Calculated properties

[PET-MAD-S 1.6 (machine-learned potential)] Pd₂AuSbSn in P3m1, No. 156 (remark: without LO-TO splitting): highest phonon wavenumber at q = 0 (without LO–TO splitting) = 196 cm⁻¹
[DFT (r2SCAN)] vanadium antimonate (VSbO₄) in I4₁/a, No. 88 (remark: without LO-TO splitting): highest phonon wavenumber at q = 0 (without LO–TO splitting) = 782 cm⁻¹
[DFT (r2SCAN)] NbRuSb half-Heusler (remark: without LO-TO splitting): highest phonon wavenumber at q = 0 (without LO–TO splitting) = 230 cm⁻¹
[DFT (PBEsol)] wurtzite boron arsenide (remark: without LO-TO splitting): highest phonon wavenumber at q = 0 (without LO–TO splitting) = 702 cm⁻¹; vs observed: BAs (zinc blende, F-43m): highest zone-centre phonon = 698 cm⁻¹ (single crystal, 294 K, Raman spectroscopy)